Simulation summary

1. BaPb$_{2}$F$_{6}$ (barium lead fluoride) [I4/mmm]: hybrid DFT (HSE06) calculated band gap 5.42 eV
2. GaSiP [P2$_{1}$]: hybrid DFT (HSE06) calculated band gap 1.89 eV
3. Sr2NF [R-3m]: hybrid DFT (HSE06) calculated band gap 2.66 eV
4. Hg$_{2}$AsCl [Pmma]: r2SCAN+rVV10 magnetic moment 0.00 μB/atom
5. bismuth tetrathiophosphate [P$\bar{1}$]: r2SCAN+D4 static dielectric constant 21.6
6. Cs2S2 [Immm]: r2SCAN+rVV10 density 3.30 g/cm³, energy above competing phases 12 meV/atom, cohesive energy 3.08 eV/atom [measured: density = 3.83 g/cm³]
7. Fe7GaN2 [Fm-3m]: DFT (r2SCAN) volume 10.9 Å³/atom
8. chromium orthoniobate [Cmmm], start: r²SCAN: G₀W₀@r2SCAN band gap by G0W0 from r2SCAN 1.46 eV, least direct gap within one spin by G0W0 from r2SCAN 1.49 eV, splitting of the conduction edge between the spins by G0W0 from r2SCAN 0.00 eV, splitting of the valence edge between the spins by G0W0 from r2SCAN 0.00 eV [measured: CrNbO4 (alloy, P42/mnm): band gap = 2.39 eV (UV-vis diffuse reflectance)]
9. indium(II) sulfide [C2/m], ultrathin sheet, 3 layers: PET-OMAD-S+D3(BJ) (machine-learned potential) cleavage energy 0.95 J/m2
10. InAlN2 [R3m], +1.6% biaxial strain in the (0001) plane: DFT (r2SCAN) electron effective mass 0.16 m_e
11. K5Mo11O31 [Pm]: r2SCAN+U volume 12.7 Å³/atom
12. Cu$_{3}$Ni intermetallic [P$\bar{6}$m2]: DFT (LDA) formation energy 0.01 eV/atom
13. Pd$_{3}$Pb intermetallic [I4/mmm]: linear response in r2SCAN electron-phonon coupling λ in r2SCAN 0.21
14. HgTi$_{2}$N$_{2}$Cl$_{4}$ [P2$_{1}$/c]: r2SCAN+rVV10 volume 20.0 Å³/atom
15. β-elemental tin [I4$_{1}$/amd]: PET-OMAD-S (machine-learned potential) lowest optical phonon at the zone centre (negative if imaginary) 40.87 cm⁻¹
16. Y2Bi4Se9 [C2/m]: r2SCAN+rVV10 volume 29.0 Å³/atom
17. Bi$_{2}$CdS$_{4}$ (bismuth cadmium sulfide) [C2/m]: DFT (r2SCAN) density 6.21 g/cm³, cohesive energy 3.03 eV/atom
18. ordered In$_{0.6}$Ga$_{0.4}$P$_{0.6}$As$_{0.4}$ [Imm2]: DFT (PBEsol) calculated band gap 0.29 eV
19. LiBO2 [Pca21]: DFT (r2SCAN) (remark: without LO-TO splitting) highest zone-center phonon 1510 cm-1
20. BaBi4Sb3 [Pm-3m]: r2SCAN, from the optical spectrum plasma energy of the free electrons 4.74 eV
21. Zr$_{4}$PtCd intermetallic [P4/mmm]: DFT (PBEsol) formation energy -0.42 eV/atom
22. hexagonal niobium diboride: DFT (PBEsol) volume 9.1 Å³/atom
23. SrMgSi [P-6m2], on the lattice of SrAlSi: DFT (r2SCAN) density of states within about 0.2 eV of the Fermi level 0.343 states/eV per atom, mean Fermi velocity 3.230 10⁵ m/s, Drude plasma energy (mean over directions) 1.976 eV, Drude plasma energy (in the basal plane) 2.177 eV, Drude plasma energy (along c) 1.494 eV, resistivity times mean free path, ρλ (mean over directions) 46.99 10⁻¹⁶ Ω m²
24. PdGeS [P2$_{1}$3]: hybrid DFT (HSE06) calculated least direct gap 1.09 eV
25. TiMoS4 [R3m], As substituting for S (site 2 of 4), 1 in 16: r2SCAN+D3(BJ) (remark: doubtful) lattice constant c 35.78 Å
26. caesium chromium triiodide [C2/c]: hybrid DFT (HSE06) calculated band gap 2.22 eV
27. Th2O3Br2 [R-3m]: DFT (r2SCAN) calculated band gap 3.64 eV
28. KLaO$_{2}$ (potassium lanthanum oxide) [R$\bar{3}$m]: PET-OMAD-S (machine-learned potential) elastic constant C44 45.63 GPa, Poisson's ratio (Hill average) 0.212, longitudinal speed of sound in a polycrystal 6.273 km/s, transverse speed of sound in a polycrystal 3.792 km/s, elastic Debye temperature 476.4 K
29. Sc2InAlN4 [R3m], R3m order with 20% unlike pairs: DFT (PBE) calculated band gap 0.98 eV
30. HfSn$_{2}$GeO$_{8}$ [Pm], neutral Sn vacancy (site 1 of 2), 24-atom cell: DFT (PBE) mean outward shift of the defect site's first shell of neighbours 0.106 Å, largest shift of a host atom 0.290 Å
31. potassium ferrate(V) [P2$_{1}$/m]: DFT (r2SCAN) density 2.78 g/cm³, cohesive energy 3.93 eV/atom
32. Ag$_{2}$HgSiS$_{4}$ [I$\bar{4}$2m]: DFT (r2SCAN) density 5.30 g/cm³, cohesive energy 3.25 eV/atom